Simulation summary

| Formula | Symmetry | Case | Functional | Remark | Result | expt. |
|---|---|---|---|---|---|---|
| RbUN2F | No. 123 | - | r2SCAN | - | average volume per atom 16.6 Å^3/atom | - |
| Na5Pr4Si4O16F | No. 82 | Al_Si defect, in the growth that favours it most | r²SCAN with HSE06 band edges | - | E_f(q = 0, EF = E_VBM) 1.93 eV; E_f(q = -1, EF = E_VBM) 3.25 eV | - |
| GdAsO3 | P21/c | - | r2SCAN | - | average net Bader charge per Gd atom 2.23 e; average net Bader charge per As atom 1.72 e; average net Bader charge per O atom -1.32 e | - |
| β-MoSi2 | P6222 | +1.5% uniaxial strain along [0001] | PBEsol | - | average volume per atom 13.3 Å^3/atom | unstrained MoSi2 (I4/mmm): volume = 13.42 Å³/atom (diffraction) |
| CaLa2SbN | No. 123 | - | r²SCAN+rVV10 | - | modulus of rigidity 42.9 GPa; modulus of elasticity 108 GPa; Poisson's coefficient ν 0.26; crystallographic density Dx 6.05 g cm⁻³; B 74.9 GPa; universal elastic anisotropy index 0.30 | - |
| TlAm2I6 | No. 162 | - | r²SCAN+rVV10 | - | D(EF) with spin-orbit interaction 1.27 per eV per atom | - |
| YNi2B2C | I4/mmm | - | r2SCAN | - | interband imaginary permittivity ε″ at 0.5 eV 17; interband imaginary permittivity ε″ at 0.75 eV 24; interband imaginary permittivity ε″ at 1 eV 20; interband imaginary permittivity ε″ at 1.25 eV 17; interband imaginary permittivity ε″ at 1.5 eV 17; interband imaginary permittivity ε″ at 2 eV 18 | - |
| C11H9Cl2N3O5 | No. 2 | - | HSE06 | - | calculated E_gap 3.55 eV | - |
| TiPt6Pd | No. 123 | -2% biaxial strain in the (001) plane | MACE-MPA-0 (machine-learned potential) | - | minimum optical phonon frequency ω_min at the Γ point (imaginary modes negative) 76.48 cm^-1 | - |
| GaP | - | Hf migration by the interstitial mechanism, zinc-blende, charge +4 | r2SCAN | - | migration energy for three-dimensional diffusion 2.31 eV | - |
| Y6PTe5 | No. 12 | - | r²SCAN+rVV10 | metallic, and in good metals electrons carry most of the heat | B/G ratio 1.92; longitudinal wave velocity 4.33 km/s; vt 2.40 km/s; average sound speed v_avg 2.68 km/s; T_Debye 262 K; κ_min 0.55 W/m-K | - |
| Bi2PuO4Cl | No. 123 | - | r2SCAN | - | average volume per atom 17.2 Å^3/atom | - |
| TaNb6Ru | No. 139 | - | r2SCAN | - | Ru quadrupolar coupling constant CQ (absolute value) 17.7 MHz; highest nuclear quadrupole resonance frequency of ruthenium 5.32 MHz | - |
| Rb7SmFe6O2(PO4)8 | No. 2 | - | r²SCAN+U | - | elastic tensor component C24 -3.1 GPa; elastic tensor component C25 8.4 GPa; elastic tensor component C26 2.1 GPa; elastic tensor component C34 3.5 GPa; elastic tensor component C35 6.5 GPa; elastic tensor component C36 -4.4 GPa | - |
| Hf4GaGeB2 | No. 187 | on the lattice of Hf4GaGeC2 | WC | - | density of states within about 0.2 eV of the Fermi energy 0.543 states/eV per atom | - |
| TlMn2InTe4 | No. 46 | - | r²SCAN+rVV10 | - | total magnetic moment per atom 0.00 Bohr magnetons per atom | - |
| RuPt2 | No. 71 | - | r2SCAN | - | unscreened Drude plasma frequency ħω_p 6.89 eV; smallest principal value of unscreened ħω_p 6.53 eV; plasmonic quality factor −ε1/ε2 at 633 nm 0.70; αs (opaque sample) 23 %; daylight transmission at 10 nm thickness 10 %; width of the hyperbolic frequency range 0.00 eV | - |
| tetragonal Heusler Rh2FeSn | - | - | vdW-DF3-opt2 | - | average volume per atom 14.9 Å^3/atom | - |
| ordered Cs0.5Li0.5I | No. 71 | - | AK13 | - | average electron effective mass 0.83 m₀ | - |
| Zr2IrGa | P21/m | - | r2SCAN | - | elastic tensor component C46 -4.3 GPa | - |
| Y3Rh4Ga2 | No. 12 | - | r2SCAN | - | 4p orbital population per Ga atom (occupied states) 2.2; centroid of the occupied Ga 4p PDOS (EF = 0) -3.08 eV | - |
| La5NiZn4 | P4/mmm | - | r2SCAN | - | La–Ni nearest-neighbor distance 3.10 Å; La–Zn nearest-neighbor distance 3.23 Å | - |
| Hf2Zn3Al | No. 194 | - | r2SCAN | - | total magnetic moment per atom 0.26 Bohr magnetons per atom | - |
| KSnAs | P63mc | electrons | r²SCAN+SOC | The undoped crystal's own electrons and holes change the coefficient by 10 μV/K or more up to 10¹⁸ per cm³ at 900 K, and the second set's often at heavier doping and lower temperature too. Those values hang on the gap, and on giving electrons and holes the same relaxation time. r2SCAN usually makes a gap too narrow. HSE06 gives these bands a gap of 0.87 eV | maximum power factor per unit relaxation time (PF/τ) at 300 K 17 ×10¹⁰ W/(m K² s); maximum power factor per unit relaxation time (PF/τ) at 600 K 51 ×10¹⁰ W/(m K² s); maximum power factor per unit relaxation time (PF/τ) at 900 K 89 ×10¹⁰ W/(m K² s) | - |
| Gd3AlO6 | No. 36 | at 300 K | r2SCAN | - | wavenumber below which vibrational modes carry 50% of the heat current 53 cm^-1; wavenumber below which vibrational modes carry 90% of the heat current 164 cm^-1 | - |
| Pd3Pt/a-SiO2 | - | - | r²SCAN with HSE06 band edges | a learned potential made the glass; doubtful | p-type SBH 4.44 eV | - |
| La2Cu4AlGe3 | No. 115 | - | r2SCAN | - | reflectance (λ = 450 nm) 47 %; reflectance (λ = 550 nm) 50 %; reflectance (λ = 633 nm) 48 %; reflectance (λ = 650 nm) 48 % | - |
| Y3Co2Ni | No. 123 | - | mBEEF | - | density of states within about 0.4 eV of the Fermi energy 0.516 states/eV per atom; near-EF spin polarization 7.91 %; maximum local spin moment 1.422 μ_B | - |
| β-ZrNI | - | negative charge carriers (e⁻) | r²SCAN+SOC | The undoped crystal's own electrons and holes change the coefficient by 10 μV/K or more up to 10¹⁸ per cm³ at 600 K and up to 10¹⁹ at 900 K, and the second set's often at heavier doping and lower temperature too. Those values hang on the gap, and on giving electrons and holes the same relaxation time. r2SCAN usually makes a gap too narrow. HSE06 gives these bands a gap of 1.07 eV | thermopower at 300 K for a doping level of 1e+18 cm⁻³ -582 μV/K; thermopower at 300 K for a doping level of 1e+19 cm⁻³ -383 μV/K; thermopower at 300 K for a doping level of 1e+20 cm⁻³ -186 μV/K; thermopower at 300 K for a doping level of 1e+21 cm⁻³ -32 μV/K | - |
| Cu4Au4In | No. 87 | - | r2SCAN | - | modulus of rigidity 23.6 GPa; modulus of elasticity 66.6 GPa; Poisson's coefficient ν 0.41; crystallographic density Dx 13.7 g cm⁻³; B 125 GPa; universal elastic anisotropy index 2.4 | - |
| B0.923In0.077P | No. 216 | random-alloy phase | HSE06 | - | calculated band gap with SOC 1.78 eV; calculated bowing constant of the band gap 2.93 eV | - |
| Sr3BiS4 | No. 139 | - | r²SCAN+rVV10 | - | average QTAIM atomic volume of Sr 18.8 Å^3; average QTAIM atomic volume of Bi 27.6 Å^3; average QTAIM atomic volume of S 32.8 Å^3 | - |